Calculated properties

| Crystal | Space group | Case | Functional | Remark | Result | observed |
|---|---|---|---|---|---|---|
| V12MoAu3 | Pmmm | - | DFT (r2SCAN) | - | states at the Fermi level per eV per atom of its element (V 3d) 1.23; states at the Fermi level per eV per atom of its element (Mo 4d) 0.45; states at the Fermi level per eV per atom of its element (Au 5d) 0.24 | - |
| Sc2O2S | P63/mmc | Ni on Sc's site, in the growth that favours it most | r2SCAN with HSE06 band edges | - | formation energy with Fermi level in mid gap 1.73 eV | - |
| Sr2PuHfO6 | C2/m | - | r2SCAN+U | - | energy above hull 40 meV/atom; density 7.81 g/cm³ | - |
| TiNbMoCo | F-43m | - | DFT (r2SCAN) | - | volume 15.0 Å³ per atom | - |
| In3GaAs2Sb2 | C2/m | - | DFT (r2SCAN) | without LO-TO splitting | highest zone-center phonon frequency 162 cm⁻¹ | - |
| hexagonal GeO2 | - | - | DFT (r2SCAN) | - | strongest Raman line 440 cm-1; strongest Raman line percent of area 72; strongest Raman line efficiency 280 ×10⁻⁹ per cm per sr; total Raman efficiency 390 ×10⁻⁹ per cm per sr; mean electronic permittivity 2.95 | GeO2 (P42/mnm): electronic permittivity 4.1 (in the basal plane) |
| MnCoS2 | P-4m2 | 2D form, 1 layer | r2SCAN+D3(BJ) | - | cleavage energy 0.44 J/m² | - |
| AgRhGeS4 | Imma | - | DFT (r2SCAN) | - | highest mode slope 5.7 cm-1/GPa; highest mode Gruneisen parameter 1.34; least Gruneisen parameter of modes from 50 cm-1 -0.1; bulk modulus 96 GPa | - |
| Ti2WRh9 | R3m | - | DFT (r2SCAN) | - | reflectance (450 nm) 71 %; reflectance (550 nm) 64 %; reflectance (633 nm) 60 %; reflectance (650 nm) 60 % | - |
| SiC | Pbca | - | hybrid DFT (HSE06) | - | formation energy -0.24 eV per atom | SiC (cubic, F-43m): formation enthalpy -66.9 kJ/mol (298 K) |
| NbMnSi | F-43m | - | DFT (r2SCAN) | - | largest atomic moment 2.30 μB; magnetisation 0.48 T; size of the spin polarisation at Fermi level 98 %; lead of parallel spins over the best other order 62.3 meV per magnetic atom | - |
| ordered W0.75Mo0.25 | P4/mmm | - | DFT (r2SCAN) | - | states at Fermi level with spin-orbit coupling 0.44 per eV per atom | - |
| ordered Hf0.75Ti0.25C | Cmmm | - | DFT (r2SCAN) | - | mean Bader charge (Hf) 2.05 e; mean Bader charge (Ti) 1.81 e; mean Bader charge (C) -1.99 e | - |
| MgHgSn2As4 | I-4 | - | r2SCAN+rVV10 | - | electron mass (in the ab plane) 0.027 m_e; electron mass (along c) 0.028 m_e | - |
| stannite Cu2HgGeS4 | I-42m | -3% biaxial strain in the (110) plane | TASK | - | calculated smallest direct gap 0.687 eV | unstrained Cu2HgGeS4 (high-temperature orthorhombic, Pmn21): band gap 1.6 eV |
| CuCd2AlSe4 | I-4 | - | hybrid DFT (HSE06) | - | calculated band gap 1.64 eV | - |
| Na2RaSiS4 | I-42m | - | DFT (r2SCAN) | - | mean electron effective mass 0.49 electron masses | - |
| Fr2LiLaBr6 | Fm-3m | - | r2SCAN+rVV10 | - | volume 35.5 Å³ per atom | - |
| CuInSeS | Cc | Cu-site Mg, in the growth that favours it most | r2SCAN with HSE06 band edges | - | formation energy with Fermi level in mid gap 0.22 eV | - |
| (S8)3(AsI3) | R3m | - | r2SCAN+rVV10 | - | volume 27.1 Å³ per atom | volume 27.84 Å³/atom (diffraction) |
| SrTiO3 | I4/mcm | Mo migration by the interstitial mechanism, tetragonal, charge +6 | hybrid DFT (HSE06) | In r2SCAN a form with the displaced host atom further from the guest, or the host further rearranged, lies up to 0.1 eV below the lowest compact form | migration barrier (in all three dimensions) 3.20 eV | - |
| Dy2NpN4 | Pbam | - | DFT (r2SCAN) | 4f levels left out | energy above hull 0.0 meV/atom; density 10.53 g/cm³; net moment without 4f moments 0.00 μB per formula unit | - |
| CoTaO3 | R-3 | - | DFT-PBEsol | - | lowest optical phonon at the zone centre (negative if imaginary) 91.78 cm⁻¹ | - |
| YSc3P4 | Pm-3m | - | PET-OMAD-S (machine-learned potential) | - | formation energy -1.55 eV per atom | - |